Task: estimate the LDA result for Li5PSe in P4/mmm.
Answer: formation enthalpy -0.94 eV atom⁻¹

Q: What does optPBE-vdW give for HfZrS2Te2 in P3m1?
A: The elastic constant C33 is 25.26 GPa, the elastic constant C44 is 4.26 GPa and the Poisson's ratio from the Hill-averaged bulk and shear moduli is 0.273.

Q: What does r2SCAN+rVV10 give for CsYbS2 in R-3m?
A: The B_0 is 45 GPa.

Task: estimate the r²SCAN result for CrNiRu3 in P21/m.
Answer: mean atoms-in-molecules (AIM) charge on Cr 0.86 e, mean atoms-in-molecules (AIM) charge on Ni -0.09 e and mean atoms-in-molecules (AIM) charge on Ru -0.26 e

Q: What does LDA give for Cd2SnGeN4 in I-4 (at the lattice parameters of Zn2SnGeN4)?
A: The calculated band gap is 1.27 eV.

Q: What does WC give for the (110) surface of Zr3Ti2Ag in P4/mmm (8.7 Å film)?
A: The electronic density of states near the Fermi level (within about 0.2 eV) is 1.542 states/eV per atom.

Q: What does r²SCAN give for Y2NbIr4Si3 in P-4m2?
A: The D(E_F) is 0.57 per eV per atom.

Task: estimate the r2SCAN+rVV10 result for the Bi (0001)–1L-SnS2 interface.
Answer: unrelaxed work of adhesion 0.314 J/m^2, equilibrium interlayer distance d_eq 3.17 Å, contact work function 3.99 eV and sheet-induced vacuum level shift 1.14 eV

Q: What does r2SCAN+rVV10 give for C12H10Cu2N4O8 in P21/c?
A: The mean atomic volume is 9.6 Å³/atom.
As measured, C12H10Cu2N4O8 (P21/c) has a volume of 10.39 Å³/atom (293 K, diffraction).

Q: What does r2SCAN+D3(BJ)-ATM give for LiAgS in Cmme?
A: The mean atomic volume is 18.6 Å³/atom.

Task: estimate the r²SCAN result for AgBS2 in R3c (T/K = 300).
Answer: median speed of heat-carrying phonons 1.2 km s⁻¹

Q: What does r²SCAN give for LaMn2SiN in Cmcm?
A: The K/G is 1.31, the v_l is 5.68 km s⁻¹, the sound velocity v_T (shear mode) is 3.49 km s⁻¹, the mean acoustic wave velocity is 3.85 km s⁻¹, the Debye temperature is 455 K and the lower limit of lattice thermal conductivity is 1.1 W/(m·K).